Computed values

alpha-Sn (No. 227)
functional: r2SCAN+rVV10
density of states N(E) averaged over approximately E_F ± 0.2 eV: 0.028 states/eV per atom

PdTe2 (No. 164), +2.4% biaxial strain in the (0001) plane, other dimensions held
functional: RPBE
density of states N(E) averaged over approximately E_F ± 0.2 eV: 0.490 states/eV per atom
average Fermi velocity: 5.814 10⁵ m/s
E_strain: 11.04 meV/atom
average in-plane stress (σ_xx + σ_yy)/2 (tensile > 0): 2.894 GPa

C54 TiSi2 (Fddd), at 4 GPa
functional: optB88-vdW
density of states N(E) averaged over approximately E_F ± 0.2 eV: 0.368 states/eV per atom

Cu (Fm-3m), +0.8% biaxial strain in the (001) plane
functional: RPBE
density of states N(E) averaged over approximately E_F ± 0.2 eV: 0.300 states/eV per atom
average Fermi velocity: 11.18 10⁵ m/s
direction-averaged Drude plasma frequency: 8.965 eV
ab-plane unscreened plasma frequency: 8.972 eV
intraband plasma frequency ω_p (E ∥ c): 8.952 eV
ρ_0λ averaged over transport directions: 6.941 10⁻¹⁶ Ω m²
experiment: unstrained Cu (Fm-3m): plasma energy = 8.8 eV (Drude fit to optical data), plasma energy = 9.3 eV (bulk), plasma energy = 8.88 eV (Drude fit to measured dielectric function)